Calculated properties

| compound | space group | case | theory | remark | calculated bandgap energy [eV] | expt. |
|---|---|---|---|---|---|---|
| BaSi | Cmcm | - | DFT (r2SCAN) | - | 0.00 | - |
| In₃PSb₂ | No. 44 | - | DFT (PBEsol) | - | 0.00 | - |
| Ba2BiTaO6 | R-3 | - | hybrid DFT (HSE06) | - | 3.62 | Ba2BiTaO6 (R-3): band gap 3.2 eV (film, 40 nm, optical absorption) |
| BiGaO₃ | No. 161 | - | hybrid DFT (HSE06) | - | 4.30 | - |
| NdMg₃ | No. 225 | - | DFT (r2SCAN) | 4f levels left out | 0.00 | - |
| Li₆Mn₅O₁₂ | No. 5 | - | r2SCAN+U | - | 1.51 | - |
| ZrPtGe | No. 216 | [110] axis strained uniaxially by -3% | mBJ | - | 1.15 | - |
| Li2ZnSiSe4 | Pna21 | - | HSEsol | - | 3.62 | - |
| rock-salt ScN | - | - | LDA (VWN) | - | 0.00 | band gap 0.9 eV |
| layered LiRhO2 | R-3m | - | HSE06@PBE | - | 3.27 | - |
| Sn2SSe | Amm2 | - | HSE06@PBE | - | 0.86 | - |
| LaYGa₂O₆ | No. 156 | - | hybrid DFT (HSE06) | - | 2.47 | - |
| Sr₃H₃I₂Br | No. 25 | - | hybrid DFT (HSE06) | - | 4.26 | - |
| KTlS₂ | No. 140 | - | DD-r2SCANH with spin-orbit coupling | - | 2.99 | - |
| B1 KI | - | at 1 GPa | HSE06@PBE | - | 5.09 | KI (rocksalt, Fm-3m) at ambient pressure: band gap 6.0 eV |
| Cs₂AlH₅ | No. 107 | - | hybrid DFT (HSE06) | - | 2.62 | - |
| rock-salt KH | - | - | HSE06@PBE | - | 4.51 | - |
| CaC₂ | No. 71 | - | DFT (r2SCAN) | - | 1.44 | - |
| ZrSnSi2O8 | Immm | - | HSE06@PBE | - | 4.02 | - |
| SrMg₂Sb₂ | No. 164 | -1% isotropic strain within the (0001) plane | DFT (PBEsol) | - | 0.90 | - |
| Hf₂ZrSe₆ | No. 12 | two-dimensional crystal, 2 ML | HSE06@PBE | - | 1.13 | - |
| orthorhombic ZnGeN₂ | - | - | r2SCANh | - | 3.13 | band gap 3.2 eV (powder, diffuse reflectance at room temperature) |
| KLa₄BiSe₈ | No. 82 | - | hybrid DFT (HSE06) | - | 2.31 | - |
| YSeCl | No. 11 | - | hybrid DFT (HSE06) | - | 3.44 | - |
| Li₃Au | No. 225 | [001] axis strained uniaxially by +3% | DFT (PBE) | - | 0.00 | - |
| rock-salt KCl | - | - | GW (G₀W₀@PBE) | - | 8.18 | band gap 8.5 eV (rock-salt, approximate) |
| ordered Al₀.₅Ga₀.₅N | No. 156 | - | GW (G₀W₀@PBE) | - | 4.06 | - |
| ordered Cs₀.₄Li₀.₆I | No. 12 | - | DFT (r2SCAN) | - | 4.57 | - |
| ZnSbO2Cl | P4mm | - | r2SCAN+D4 | - | 2.46 | - |
| Sc₇IrCl₁₂ | No. 148 | - | hybrid DFT (HSE06) | - | 0.33 | - |
| ordered Ge₀.₂₅Si₀.₇₅C | No. 156 | at 20 GPa | GW (G₀W₀@PBE) | - | 1.97 | - |
| NaPO3 | C2 | - | hybrid DFT (HSE06) | - | 7.09 | - |